Computed values

r2SCAN meta-GGA predicts that MoB₂O₆ (P1) has a volume of 12.8 Å³/atom.
r2SCAN+rVV10 predicts that BiPaS₄ (P2/m) has an energy of formation of -1.19 eV/atom.
r2SCAN meta-GGA gives Li6PaO6 (R-3m) a mean Bader charge (Li) of 0.89 e, a mean Bader charge (Pa) of 2.91 e and a mean Bader charge (O) of -1.37 e.
r2SCAN meta-GGA predicts that Nb₁₂NiAl₃ (Pmmm) has a mean Bader charge (Nb) of 0.16 e, a mean Bader charge (Ni) of -1.14 e and a mean Bader charge (Al) of -0.25 e.
r2SCAN+SOC gives Co₇Ni₉ (Pm-3m) a spin magnetisation of 1.35 T.
r2SCAN meta-GGA predicts that LaGa₃SnS₇ (P2₁/c) has a distance to the next valence band of 0.00 eV.
r2SCAN+rVV10 with HSE06 band edges predicts that an orthorhombic MoGe₂(001) contact to chalcopyrite AgGaTe₂(101) (remark: this method failed a lab check: a barrier's change between two metals on one substrate) has an electron barrier of 0.70 eV and a hole barrier of 0.36 eV.
r2SCAN meta-GGA gives xenotime YPO4 (I41/amd) a lattice constant a of 6.903 Å and a lattice constant c of 6.024 Å. In experiments on it, a = 6.895, c = 6.028 Å (xenotime).
HSE06 hybrid DFT gives Y₄CS₃ (Cmmm) a calculated band gap of 0.00 eV.
r2SCAN meta-GGA gives Fe3Pd5 (P4/mmm) an energy of formation of -0.15 eV/atom.
r2SCAN meta-GGA predicts that Ba₃Ni₄Ge₄ (Immm) has a states at the Fermi level per eV per atom of its element (Ba 5d) of 0.48, a states at the Fermi level per eV per atom of its element (Ni 3d) of 0.65, a states at the Fermi level per eV per atom of its element (Ge 4s) of 0.029 and a states at the Fermi level per eV per atom of its element (Ge 4p) of 0.62.
HSE06 hybrid DFT predicts that Ba₃GeI₂ (C2/m) has a calculated band gap of 0.65 eV.
r2SCAN+rVV10 gives C₁₄H₁₄CuN₈O₁₂ (P-1) a bulk over shear modulus of 2.59, a longitudinal sound speed of 4.32 km/s, a transverse sound speed of 2.18 km/s, a mean sound speed of 2.45 km/s, a Debye temperature of 345 K and a minimum lattice thermal conductivity of 1.1 W/(m K).
r2SCAN meta-GGA gives ScCoSi3 (Cmmm) an absorption of a small sphere in water (400 to 700 nm) of 11 μm²/μm³ and an absorption of a small sphere in water (700 to 1350 nm) of 7.4 μm²/μm³.
vdW-DF-cx predicts that CdCl2-type nickel dichloride has a spin moment of Ni of 1.44 μB. Experiment gives it an ordered moment of 2.11 μB (for Ni).
r2SCAN+U predicts that Mg₅NiO₆ (C2/m) (calculated at 300 K) has a lattice thermal conductivity within one 100 nm grain (a) of 14 W/(m K), a lattice thermal conductivity within one 100 nm grain (b) of 13 W/(m K) and a lattice thermal conductivity within one 100 nm grain (c) of 14 W/(m K).
HSE06+SOC predicts that thallium pentaphosphide (Pmc2₁) has a undoped Seebeck coefficient (900 K) of -258 μV/K.
HSE06 with spin-orbit coupling predicts that InVO4 (Cmcm) (on the r2SCAN structure) has a calculated least direct gap of 4.71 eV.
r2SCAN+rVV10 predicts that Rb₃Pa₃US₈ (R-3m) has a site moments (Pa) of 1.15 μB and a site moments (U) of 2.45 μB.
r2SCAN meta-GGA predicts that Na₃Nd₂TbS₆ (C2/m) has an electron mass (along b) of 0.50 m_e, an electron mass (along a) of 0.50 m_e and an electron mass (normal to the ab plane) of 0.69 m_e.
GGA-PBEsol predicts that Ga₂Si₂O₇ (Fd-3m) has a volume of 8.7 Å³/atom.
r2SCAN with HSE06 band edges gives the Cs(Na) defect in CsNa₈B₂₁O₃₆ (I-4) (at (0.17, 0.21, 0.26), Wyckoff 8g, synthesis conditions most conducive to this defect) a formation energy with Fermi level in mid gap of 1.06 eV.
r2SCAN+SOC gives hole carriers in CaCd₂As₂ (P-3m1) (remark: The undoped crystal's own electrons and holes change the coefficient by 10 μV/K or more up to 10¹⁸ per cm³ at 900 K, and the second set's often at heavier doping and lower temperature too. Those values hang on the gap, and on giving electrons and holes the same relaxation time. r2SCAN usually makes a gap too narrow. HSE06 gives these bands a gap of 0.87 eV) a highest power factor over relaxation time (300 K) of 5.8 ×10¹⁰ W/(m K² s), a highest power factor over relaxation time (600 K) of 21 ×10¹⁰ W/(m K² s) and a highest power factor over relaxation time (900 K) of 41 ×10¹⁰ W/(m K² s).
r2SCAN+U+rVV10 predicts that CoTa₂O₇ (P-1) has a volume of 11.0 Å³/atom.